SevenNet-0+D3(BJ) (machine-learned potential) gives TaF₃Br (C2/m, #12) (remark: doubtful: it relaxed to a cell whose proportions differ from the given one's by over 8%; without LO-TO splitting) a highest phonon wavenumber at q = 0 (without LO–TO splitting) of 623 cm^-1.
r2SCAN meta-GGA gives KAgF₃ (Pnma, #62) (remark: without LO-TO splitting) a highest phonon wavenumber at q = 0 (without LO–TO splitting) of 457 cm^-1. In experiments on KAgF3 (Pnma), the highest zone-centre phonon is 464 cm⁻¹ (powder, 123 K, Raman).
HSE06+D3(BJ) gives In3GaSe3S (R3m) (remark: without LO-TO splitting) a highest phonon wavenumber at q = 0 (without LO–TO splitting) of 287 cm^-1.
r²SCAN+rVV10 gives Ba₄Ga₄SnSe₁₂ (P4̄2₁c, #114) (remark: without LO-TO splitting) a highest phonon wavenumber at q = 0 (without LO–TO splitting) of 285 cm^-1.
PET-MAD-S 1.6 (machine-learned potential) predicts that Sn₃Sb₂Se₆ (P3̄1m, #162) (remark: without LO-TO splitting) has a highest phonon wavenumber at q = 0 (without LO–TO splitting) of 179 cm^-1.
DFT-LDA predicts that Zn₂Ge (Fm3̄m, #225) (remark: without LO-TO splitting) has a highest phonon wavenumber at q = 0 (without LO–TO splitting) of 174 cm^-1.
MACE-MPA-0 (machine-learned potential) gives Ga2In5As2Sb5 (R3m) (remark: without LO-TO splitting) a highest phonon wavenumber at q = 0 (without LO–TO splitting) of 221 cm^-1.
PBEsol+D3(BJ) gives Na₂CuGaF₆ (C2/m, #12) (remark: without LO-TO splitting) a highest phonon wavenumber at q = 0 (without LO–TO splitting) of 571 cm^-1.
PET-MAD-S 1.6 (machine-learned potential) gives Cs₂In₂Bi₂S (I4/mmm, #139) (remark: without LO-TO splitting) a highest phonon wavenumber at q = 0 (without LO–TO splitting) of 213 cm^-1.
MACE-MPA-0 (machine-learned potential) predicts that Y₂NiAg (Amm2, #38) (remark: without LO-TO splitting) has a highest phonon wavenumber at q = 0 (without LO–TO splitting) of 167 cm^-1.
HSE06 hybrid DFT gives Cd₃ZnSe₃Te (Pm, #6) (-2.4% biaxial strain in the (010) plane) (remark: without LO-TO splitting) a highest phonon wavenumber at q = 0 (without LO–TO splitting) of 218 cm^-1.
DFT (PBEsol) predicts that RbCrS2 (R3m) (-1% biaxial strain in the (10-10) plane) (remark: without LO-TO splitting) has a highest phonon wavenumber at q = 0 (without LO–TO splitting) of 318 cm^-1.
r²SCAN+D3(BJ) gives C5H10CdN4O4S2 (P212121) (at 6 GPa) (remark: without LO-TO splitting) a highest phonon wavenumber at q = 0 (without LO–TO splitting) of 3568 cm^-1.
r2SCAN meta-GGA gives Ti5Ga4 (P63/mcm) (remark: has imaginary modes; without LO-TO splitting) a highest phonon wavenumber at q = 0 (without LO–TO splitting) of 320 cm^-1.
PET-OMat-S (machine-learned potential) gives Ba₂MnZn₂As₂O₂ (I4/mmm, #139) (remark: without LO-TO splitting) a highest phonon wavenumber at q = 0 (without LO–TO splitting) of 410 cm^-1.
r2SCAN meta-GGA gives GaAl₃BP₅ (R3m, #160) (-1% biaxial strain in the (0001) plane) (remark: without LO-TO splitting) a highest phonon wavenumber at q = 0 (without LO–TO splitting) of 725 cm^-1.
DFT (PBEsol) gives Mg₃Zn₂Te₅ (I4̄m2, #119) (+0.75% uniaxial strain along [001]) (remark: without LO-TO splitting) a highest phonon wavenumber at q = 0 (without LO–TO splitting) of 295 cm^-1.
r2SCAN meta-GGA gives RhAsP (P2₁/c, #14) (remark: without LO-TO splitting) a highest phonon wavenumber at q = 0 (without LO–TO splitting) of 458 cm^-1.
r2SCAN meta-GGA gives β-MnS (F-43m) (remark: without LO-TO splitting) a highest phonon wavenumber at q = 0 (without LO–TO splitting) of 286 cm^-1. In the lab, MnS (rock salt, Fm-3m) shows a highest zone-centre phonon of 185 cm⁻¹ (infrared reflectance).
r2SCAN meta-GGA predicts that CdZn₃Se₃Te (R3m, #160) (remark: without LO-TO splitting) has a highest phonon wavenumber at q = 0 (without LO–TO splitting) of 234 cm^-1.
PET-OMat-S (machine-learned potential) predicts that PtAu₂Cu (Cmmm, #65) (remark: without LO-TO splitting) has a highest phonon wavenumber at q = 0 (without LO–TO splitting) of 189 cm^-1.
r2SCAN meta-GGA gives Rb₃(B₁₂H₁₂)I (R3̄m, #166) (remark: without LO-TO splitting) a highest phonon wavenumber at q = 0 (without LO–TO splitting) of 2595 cm^-1.
DFT (PBEsol) predicts that Cd₃ZnSe₂Te₂ (Amm2, #38) (remark: without LO-TO splitting) has a highest phonon wavenumber at q = 0 (without LO–TO splitting) of 180 cm^-1.
DFT (PBEsol) gives BaPtSe₆ (P1̄, #2) (remark: without LO-TO splitting) a highest phonon wavenumber at q = 0 (without LO–TO splitting) of 240 cm^-1.